{"formula": "AuRb₃Br₂", "sg": "Immm", "xc": "PET-OMAD-S (machine-learned potential)", "Hill shear modulus [GPa]": 6.67, "modulus of elasticity (Hill average) [GPa]": 16.99, "polycrystalline Poisson's ratio ν (Hill average)": 0.274, "polycrystalline longitudinal sound velocity [km/s]": 2.258, "transverse sound velocity v_t of the polycrystalline aggregate [km/s]": 1.260, "θ_D from elastic constants [K]": 121.7}
{"formula": "GaBN2", "sg": "Cm", "xc": "r2SCAN", "Hill shear modulus [GPa]": 159.2, "modulus of elasticity (Hill average) [GPa]": 397.1, "highest zone-center phonon frequency of the computed cell [cm^-1]": 1017, "ΔE_mix vs. P63mc GaN and P63mc BN [meV atom⁻¹]": 363.0, "polycrystalline Poisson's ratio ν (Hill average)": 0.247, "empirical Vickers hardness estimate [GPa]": 24.05}
{"formula": "rutile TiO2", "sg": "P42/mnm", "experiment": "shear modulus 111.6 GPa (Hill average of measured elastic constants), Young's modulus 283 GPa (rutile, ceramic), C11 266 GPa (rutile, single crystal), C12 177 GPa, C13 149.57 GPa (rutile, single crystal, 298 K), C33 484 GPa (rutile, single crystal, 293 K)", "xc": "vdW-DF-cx", "Hill shear modulus [GPa]": 96.48, "modulus of elasticity (Hill average) [GPa]": 253.6, "stiffness matrix element C11 [GPa]": 259.2, "stiffness matrix element C12 [GPa]": 215.7, "stiffness matrix element C13 [GPa]": 162.2, "stiffness matrix element C33 [GPa]": 489.4}
{"formula": "HfRu3Si4", "sg": "Pm", "xc": "PET-OMat-S (machine-learned potential)", "Hill shear modulus [GPa]": 73.26, "modulus of elasticity (Hill average) [GPa]": 192.6, "polycrystalline Poisson's ratio ν (Hill average)": 0.314, "polycrystalline longitudinal sound velocity [km/s]": 5.777, "transverse sound velocity v_t of the polycrystalline aggregate [km/s]": 3.006, "θ_D from elastic constants [K]": 404.2}
{"formula": "CdI2-type hafnium(IV) selenide", "xc": "r²SCAN+D3(BJ)", "Hill shear modulus [GPa]": 24.99, "modulus of elasticity (Hill average) [GPa]": 60.68, "relative total energy (Pnma phase taken as zero) [meV atom⁻¹]": -262.6, "polycrystalline Poisson's ratio ν (Hill average)": 0.214}
{"formula": "RuWV₄", "sg": "P4/mmm", "xc": "MACE-MPA-0 (machine-learned potential)", "Hill shear modulus [GPa]": 97.43, "modulus of elasticity (Hill average) [GPa]": 260.5, "stiffness matrix element C11 [GPa]": 417.9, "stiffness matrix element C12 [GPa]": 181.8, "stiffness matrix element C13 [GPa]": 191.0, "stiffness matrix element C33 [GPa]": 434.0}
{"formula": "CSi4", "sg": "C2/m", "xc": "PET-OMAD-S (machine-learned potential)", "Hill shear modulus [GPa]": 69.22, "modulus of elasticity (Hill average) [GPa]": 173.4, "polycrystalline Poisson's ratio ν (Hill average)": 0.253, "empirical Vickers hardness estimate [GPa]": 10.45, "polycrystalline longitudinal sound velocity [km/s]": 8.866, "transverse sound velocity v_t of the polycrystalline aggregate [km/s]": 5.101}
{"formula": "Ga₂ZnIr₃", "sg": "P4/mmm", "xc": "MACE-MPA-0 (machine-learned potential)", "Hill shear modulus [GPa]": 75.04, "modulus of elasticity (Hill average) [GPa]": 203.1, "stiffness matrix element C11 [GPa]": 309.7, "stiffness matrix element C12 [GPa]": 197.6, "stiffness matrix element C13 [GPa]": 193.2, "stiffness matrix element C33 [GPa]": 293.7}
{"formula": "Hf2Mn3Ru", "sg": "R-3m", "xc": "PET-OMat-S (machine-learned potential)", "Hill shear modulus [GPa]": 42.09, "modulus of elasticity (Hill average) [GPa]": 115.8, "stiffness matrix element C11 [GPa]": 191.7, "stiffness matrix element C12 [GPa]": 115.5, "stiffness matrix element C13 [GPa]": 144.6, "stiffness matrix element C33 [GPa]": 237.7}
{"formula": "PbAgLiSe₂", "sg": "P2/c", "xc": "PET-OMat-S (machine-learned potential)", "Hill shear modulus [GPa]": 11.27, "modulus of elasticity (Hill average) [GPa]": 30.05, "polycrystalline Poisson's ratio ν (Hill average)": 0.333, "polycrystalline longitudinal sound velocity [km/s]": 2.683, "transverse sound velocity v_t of the polycrystalline aggregate [km/s]": 1.342, "θ_D from elastic constants [K]": 152.3}
{"formula": "Mo₅Zr", "sg": "Cmmm", "xc": "PET-OMat-S (machine-learned potential)", "Hill shear modulus [GPa]": 83.20, "modulus of elasticity (Hill average) [GPa]": 220.5, "polycrystalline Poisson's ratio ν (Hill average)": 0.325, "polycrystalline longitudinal sound velocity [km/s]": 5.811, "transverse sound velocity v_t of the polycrystalline aggregate [km/s]": 2.957, "θ_D from elastic constants [K]": 386.7}
{"formula": "Ru₄NbGe₃", "sg": "Pmmm", "xc": "PET-MAD-S 1.6 (machine-learned potential)", "Hill shear modulus [GPa]": 74.66, "modulus of elasticity (Hill average) [GPa]": 198.7, "polycrystalline Poisson's ratio ν (Hill average)": 0.331, "polycrystalline longitudinal sound velocity [km/s]": 5.326, "transverse sound velocity v_t of the polycrystalline aggregate [km/s]": 2.678, "θ_D from elastic constants [K]": 368.7}
{"formula": "InGaAl2P4", "sg": "Amm2", "xc": "PET-OMAD-S (machine-learned potential)", "Hill shear modulus [GPa]": 37.76, "modulus of elasticity (Hill average) [GPa]": 97.32, "polycrystalline Poisson's ratio ν (Hill average)": 0.289, "empirical Vickers hardness estimate [GPa]": 5.701, "polycrystalline longitudinal sound velocity [km/s]": 6.034, "transverse sound velocity v_t of the polycrystalline aggregate [km/s]": 3.288}
{"formula": "Ag3Cu2Al2", "sg": "R3m", "xc": "PET-MAD-S 1.6 (machine-learned potential)", "Hill shear modulus [GPa]": 35.14, "modulus of elasticity (Hill average) [GPa]": 94.28, "stiffness matrix element C11 [GPa]": 153.1, "stiffness matrix element C12 [GPa]": 79.03, "stiffness matrix element C13 [GPa]": 64.94, "stiffness matrix element C33 [GPa]": 168.7}
{"formula": "Sn₂Ca₃Sr₃O", "sg": "P3̄m1", "case": "2:2 superlattice", "xc": "MACE-MPA-0 (machine-learned potential)", "Hill shear modulus [GPa]": 21.45, "modulus of elasticity (Hill average) [GPa]": 52.65, "stiffness matrix element C11 [GPa]": 74.62, "stiffness matrix element C12 [GPa]": 22.26, "stiffness matrix element C13 [GPa]": 10.76, "stiffness matrix element C33 [GPa]": 57.60}
{"formula": "Ni₂Mn", "sg": "I4₁/amd", "xc": "MACE-MPA-0 (machine-learned potential)", "Hill shear modulus [GPa]": 86.77, "modulus of elasticity (Hill average) [GPa]": 220.6, "stiffness matrix element C11 [GPa]": 250.2, "stiffness matrix element C12 [GPa]": 142.2, "stiffness matrix element C13 [GPa]": 118.2, "stiffness matrix element C33 [GPa]": 202.3}